Eu2FeSbO6 [C2/m] by r2SCAN+U => atomic volume 12.6 Å³/atom
LaRhZn [Pnma, orthorhombic] by r2SCAN => atomic volume 20.6 Å³/atom
Mn₂Co₃Si [P3̄m1, trigonal] by MACE-MPA-0 (machine-learned potential) => atomic volume 11.3 Å³/atom
ScGaTe₃ [Cmc2₁, orthorhombic] by HSE06+D3 => atomic volume 29.2 Å³/atom
LiHg₂Cd₈MoS₁₂ [P1, triclinic] by r2SCAN+rVV10 => atomic volume 24.4 Å³/atom
Rb2HgCl4 [P21/m] by r2SCAN+rVV10 => atomic volume 31.9 Å³/atom
TiZn₅Sb [P4/mmm, tetragonal] by LAK => atomic volume 18.2 Å³/atom
Ga2TeS [P63mc], at 1 GPa by r2SCAN+D3(BJ) => atomic volume 25.1 Å³/atom
Ca2LaSe3 [Immm] by MS-PBEl => atomic volume 27.5 Å³/atom
germanium disulphide [P4₂/nmc, tetragonal], NM calculation by r2SCAN+rVV10 => atomic volume 22.1 Å³/atom [expt.: GeS2 (I-42d): volume 22.88 Å³/atom (diffraction)]
zincblende lithium fluoride by MACE-MPA-0 (machine-learned potential) => atomic volume 10.9 Å³/atom [expt.: LiF (Fm-3m): volume 8.17 Å³/atom (diffraction)]
Cd₂CuZnO₄ [P4̄2m, tetragonal] by r2SCAN (remark: doubtful: it relaxed to a cell whose proportions differ from the given one's by over 8%) => atomic volume 12.9 Å³/atom
tetragonal indium(II) telluride, biaxially strained by -1.6% in the (100) plane by HSE06 => atomic volume 32.4 Å³/atom [expt.: unstrained InTe (Fm-3m): volume 29.22 Å³/atom (diffraction)]
SnPb₃Se₂Te₂ [Fmm2, orthorhombic] by PET-OMat-S (machine-learned potential) => atomic volume 33.0 Å³/atom
YNiBN [P4/nmm] by r2SCAN => atomic volume 11.3 Å³/atom
Li₆SbAs [P4/nmm, tetragonal], periodic 2/2 multilayer by rMS-RPBEl => atomic volume 16.4 Å³/atom
Cr₈Ru [I4/mmm, tetragonal] by r2SCAN => atomic volume 13.0 Å³/atom
Sr3LuBi3 [R3c] by r2SCAN+rVV10 => atomic volume 34.2 Å³/atom
La₅Ga₄SnSb₁₀ [P1, triclinic] by r2SCAN+rVV10 => atomic volume 28.0 Å³/atom
Mg₃NbAu₄ [P4/mmm, tetragonal] by MS-PBEl => atomic volume 17.3 Å³/atom
Tl3Mn2HfTe6 [C2/m] by r2SCAN+rVV10 => atomic volume 29.7 Å³/atom
Y₃Ag₃TeS₈ [R3̄m, rhombohedral] by r2SCAN => atomic volume 22.8 Å³/atom
ZrGe2 [Fddd] by LDA => atomic volume 17.3 Å³/atom [expt.: ZrGe2 (Cmcm): volume 17.78 Å³/atom (diffraction)]
GeSi₃C₃Sn [Amm2, orthorhombic] by r2SCAN => atomic volume 14.0 Å³/atom
full-Heusler Ni₂HfSn by PBEsol => atomic volume 14.9 Å³/atom [expt.: volume 15.19 Å³/atom (diffraction)]
C₂H₇N₃S₂ [P1̄, triclinic] by r2SCAN+D3(BJ) => atomic volume 9.6 Å³/atom
TiVGeN [P-3m1] by r2SCAN => atomic volume 12.3 Å³/atom
Li₂BeBr₄ [I4̄2m, tetragonal] by r2SCAN+rVV10 => atomic volume 25.7 Å³/atom
tricobalt tetraselenide [C2/m, monoclinic] by PET-OMat-S (machine-learned potential) => atomic volume 16.1 Å³/atom [expt.: volume 16.40 Å³/atom (diffraction)]
LaMn₂Si₂ [I4/mmm, tetragonal] by r2SCAN => atomic volume 18.5 Å³/atom [expt.: volume 17.96 Å³/atom (diffraction)]
2H-YCuO2 [P63/mmc], +1% biaxial strain in the (0001) plane by TM => atomic volume 15.5 Å³/atom
LiNbS2 [P-6m2] by HSE06 => atomic volume 16.0 Å³/atom [expt.: LiNbS2 (P63/mmc): volume 15.49 Å³/atom (diffraction)]